tetragonal sodium thiophosphate in P-421c
functional: r2SCAN, harmonic
remark: without LO-TO splitting
top zone-centre optical mode: 560 1/cm
experiment: highest zone-centre phonon = 570 cm⁻¹ (powder, 100 K, Raman)

Mg2Ge2P3As in Pm, -2% uniaxial strain along [001]
functional: r²SCAN
V/N: 23 A^3/atom

Cr4LaSe8 in R-3m, temperature: 300 K
functional: r²SCAN
remark: metallic, and in good metals electrons carry most of the heat; the lattice part leaves out scattering by electrons, so may be too high
lattice contribution to the thermal conductivity parallel to a: 3.3 W/m·K
κ_lat (b axis): 3.3 W/m·K
κ_lat (c axis): 1.5 W/m·K

BiPbAgCl6 in P-31c
functional: r2SCAN+rVV10
CBM effective mass: 0.95 m₀

film of hexagonal Hf(0001) on hexagonal WN(0001)
functional: r2SCAN+rVV10
separation work: 5.81 J m⁻²
shortest interfacial contact distance: 2.04 Å
junction contact potential: -2.57 eV

AmNa2F6 in P-1
functional: r²SCAN
distance between the nearest americium and fluorine atoms: 2.18 Å
distance between the nearest sodium and fluorine atoms: 2.24 Å

Be2BO3F in R-3c, electrons
functional: r2SCAN + SOC
Seebeck coefficient at 600 K and a carrier concentration of 1e+18 cm⁻³: -522 uV/K
Seebeck coefficient at 600 K and a carrier concentration of 1e+19 cm⁻³: -326 uV/K
Seebeck coefficient at 600 K and a carrier concentration of 1e+20 cm⁻³: -145 uV/K

TiAsTe in Immm
functional: Meep, on r2SCAN+rVV10
contrast of the reticle's dense line/space pattern: 94.2 %
best focus (BF) difference between two pitches on the photomask: 8.6 nm

ZnHg3S4 in P-43m, S_Zn center, growth conditions giving the lowest defect formation energy
functional: r2SCAN+rVV10 with HSE06 band edges
formation energy in the -2 charge state with the Fermi level at the valence band maximum: 4.10 eV

Al3YSe6 in C2/c
functional: r2SCAN+rVV10
formation enthalpy: -1.3 eV atom⁻¹

In4CuPt in P4/mmm
functional: r²SCAN
remark: metallic, and in good metals electrons carry most of the heat
Pugh ratio (K/G): 2.53
longitudinal wave speed cL: 3.76 km/s
S-wave velocity VS: 1.91 km/s
average speed of sound: 2.15 km/s
TD: 230 K
minimum lattice thermal conductivity: 0.55 W/m·K

PtLa2Ge3 in Pmm2
functional: r²SCAN
C11: 126 GPa
C13: 48.4 GPa
C33: 185 GPa